First-principles data

CrLuB<sub>4</sub> in Pbam, No. 55
functional: r2SCAN with spin–orbit coupling
orbital moment per Cr atom (M ∥ a): -0.017 Bohr magnetons
μ<sub>orb</sub> of Cr (spins ∥ b): -0.016 Bohr magnetons

C24H12 in P21/c, at 2 GPa
functional: r2SCAN+D3(BJ)-ATM
calculated minimum direct band gap: 2.541 eV
experiment: C24H12 (P21/c): optical gap = 2.8 eV (film, 100 nm, electron energy-loss spectroscopy)

SnMg<sub>4</sub>Se<sub>2</sub>Te<sub>3</sub> in R3m, No. 160
functional: BEEF-vdW
frequency of the lowest Γ-point optical mode (negative values denote imaginary frequencies): 44.04 cm-1

Sn<sub>2</sub>InPd<sub>2</sub>RhY<sub>3</sub>(010) slab in Amm2, No. 38, 13.3 Å thick film
functional: SOGGA
remark: doubtful: it includes the strain energy of another functional's geometry
γ<sub>surf</sub>: 1.49 J/m^2

Y<sub>4</sub>SiSeS<sub>2</sub> in P2/m, No. 10
functional: r²SCAN
shear modulus: 54.3 GPa
Young modulus: 134 GPa
Poisson's ratio ν: 0.23
ρ<sub>calc</sub>: 4.77 g/cc
bulk modulus: 83.2 GPa
universal anisotropy factor A<sub>U</sub>: 0.72

Al<sub>2</sub>InB<sub>2</sub>Sb<sub>4</sub>As in Imm2, No. 44
functional: r²SCAN
hole eff. mass (directional harmonic avg.): 0.164 m₀

CeRb<sub>2</sub>Cl<sub>4</sub>F<sub>2</sub> in C2/m, No. 12
functional: HSE
calculated lowest direct bandgap: 3.26 eV
calculated band gap including spin-orbit coupling: 3.19 eV

FeMgB<sub>4</sub> in Pbam, No. 55
functional: r²SCAN
electric field gradient (EFG) V<sub>zz</sub> at magnesium nuclei: -0.47 ×10²¹ V/m²
Mg-site field-gradient asymmetry parameter: 0.08
size of the Mg NMR quadrupolar coupling C<sub>Q</sub>: 2.25 MHz
highest NQR transition frequency for Mg: 0.673 MHz
electric field gradient (EFG) V<sub>zz</sub> at iron nuclei: -3.84 ×10²¹ V/m²
Fe-site field-gradient asymmetry parameter: 0.72

Ag8Al3Ga3 in Pm, Pm order with 29% unlike pairs
functional: r2SCAN+D4+SOC
DOS within ~0.4 eV of E<sub>F</sub>: 0.269 states/eV per atom

Ta<sub>2</sub>ZnSr<sub>3</sub>O<sub>9</sub> in P-3m1, No. 164
functional: r²SCAN
remark: has imaginary modes
lowest phonon frequency ω<sub>min</sub> (imaginary shown as negative): -142 cm-1
highest lattice vibrational frequency: 885 cm-1

VCr2Pt8 in Immm, (001) surface, 5.8 Å film
functional: r²SCAN
DOS within ~0.2 eV of E<sub>F</sub>: 0.738 states/eV per atom
spin polarization P close to the Fermi level: 48.39 %
maximum local spin moment: 3.398 Bohr magnetons

Y<sub>5</sub>Te<sub>6</sub> in C2/m, No. 12
functional: r2SCAN+rVV10
reflection dip wavelength λ<sub>dip</sub>: 720 nm
reflectance at the dip: 6 %

AgSrI<sub>5</sub>Br in P1, No. 1
functional: GGA-PBEsol
remark: without LO-TO splitting
ω<sub>max</sub>(Γ): 165 cm-1

VNiSe<sub>4</sub> in P2/m, No. 10
functional: r2SCAN+rVV10
calculated energy band gap: 0.00 eV

P-3m1 SrZn<sub>2</sub>As<sub>2</sub> (0001) with a Fd-3m LaNi<sub>2</sub> (100) overlayer
functional: r2SCAN+rVV10
remark: this method failed a lab check: work of separation
ideal work of separation (W<sub>sep</sub>): 2.05 J/m^2

Hf<sub>2</sub>InBiO<sub>8</sub> in P2, No. 3
functional: r²SCAN
signed distance to the hull of all other phases (positive above): 39 meV/atom

TaTi<sub>3</sub>Se<sub>8</sub> in R-3m, No. 166
functional: r2SCAN+rVV10
density of states at the Fermi energy including spin-orbit interaction: 0.40 per eV per atom

ordered Mg<sub>0.5</sub>Hg<sub>0.5</sub>S in P3m1, No. 156, point defect Mg<sub>Hg</sub>, defect formation energy minimized over growth conditions
functional: r2SCAN with HSE06 band edges
defect formation enthalpy with the Fermi energy at midgap: -0.10 eV

GaRuV<sub>2</sub> in F-43m, No. 216
functional: r2SCAN with spin–orbit coupling
orbital moment per Ru atom (M ∥ a): 0.007 Bohr magnetons

BiInPt<sub>2</sub>Ti<sub>2</sub> in I-42d, No. 122
functional: r2SCAN shifted to the HSE06 gap
calculated onset–gap separation (E<sub>onset</sub> − E<sub>gap</sub>): 0.31 eV
optical absorption edge at 10 μm⁻¹ (direct transitions only): 1.75 eV
direct contribution to the absorption coefficient at 589 nm: 73 per μm
η<sub>max</sub> of an ideal 0.5 μm thick solar cell (direct transitions only): 24.4 %

TmIr2 in Fd-3m, (311) surface, ending in half a plane of Ir over Tm
functional: r²SCAN
perpendicular relaxation of the outermost iridium atoms away from the slab's central plane: -0.32 angstrom

TaRuS4 in Amm2
functional: r2SCAN+rVV10
electric field gradient (EFG) V<sub>zz</sub> at ruthenium nuclei: 1.88 ×10²¹ V/m²
Ru-site field-gradient asymmetry parameter: 0.99
size of the Ru NMR quadrupolar coupling C<sub>Q</sub>: 20.9 MHz
highest NQR transition frequency for Ru: 5.55 MHz
electric field gradient (EFG) V<sub>zz</sub> at tantalum nuclei: -23.7 ×10²¹ V/m²
Ta-site field-gradient asymmetry parameter: 0.21

C<sub>15</sub>H<sub>17</sub>F<sub>2</sub>NO in P-1, No. 2
functional: r2SCAN+rVV10
mean atomic volume: 8.4 Å3/atom

PdK<sub>2</sub>As<sub>2</sub> in Cmcm, No. 63, electron carriers
functional: HSE06 with spin–orbit coupling
Seebeck coefficient at 600 K and a carrier concentration of 1e+18 cm⁻³: -751 uV/K
Seebeck coefficient at 600 K and a carrier concentration of 1e+19 cm⁻³: -552 uV/K
Seebeck coefficient at 600 K and a carrier concentration of 1e+20 cm⁻³: -354 uV/K
Seebeck coefficient at 600 K and a carrier concentration of 1e+21 cm⁻³: -159 uV/K

MoSeTe/MoTe<sub>2</sub> bilayer
functional: r2SCAN+rVV10 with HSE06 band edges
remark: this method failed a lab check: barrier for holes
ΔE<sub>v</sub> (MoTe<sub>2</sub> relative to MoSeTe): -0.0518 eV

Ag5BiO4 in P21/c
functional: r²SCAN
bulk modulus: 53.8 GPa

K2NaCa2TiSi7O19(OH) in P-1
functional: r²SCAN
dE_g/dP: 34.3 meV/GPa
calculated change in band gap per unit volumetric strain: -2.15 eV
calculated change in the smallest direct energy gap per unit volumetric strain: -2.15 eV
bulk modulus: 62.7 GPa

GaMn<sub>6</sub>YGe<sub>5</sub> in P-6m2, No. 187
functional: r²SCAN
density of states at the Fermi level: 0.55 per eV per atom

Rh<sub>4</sub>RuV<sub>3</sub> in Amm2, No. 38, point defect Ti<sub>V</sub> (site 1 of 3), 1 of 12 replaced
functional: r²SCAN
remark: doubtful: the cells may be in different spin or electronic states, so their differences needn't come from the stated change
energy of substitution: -1.06 eV

NbVNi2 in P4/mmm
functional: r²SCAN
real part of the dielectric constant at a wavelength of 633 nm: -7.6
ε<sub>2</sub> at 633 nm: 20

BiCsF<sub>6</sub> in R-3, No. 148
functional: r²SCAN
electron Fröhlich parameter α<sub>e</sub>: 7.37
dimensionless Fröhlich hole–phonon coupling constant: 22.0
average LO phonon energy: 23 meV

GaMnCo<sub>2</sub> in P4/mmm, No. 123, P4/mmm ordering, 67% unlike pairs
functional: PET-OMat-S (machine-learned potential)
formation energy from the elements: -0.21 eV atom⁻¹
experiment: GaMnCo2 (Fm-3m): formation enthalpy = -120 kJ/mol (powder, 298 K, high-temperature direct synthesis calorimetry)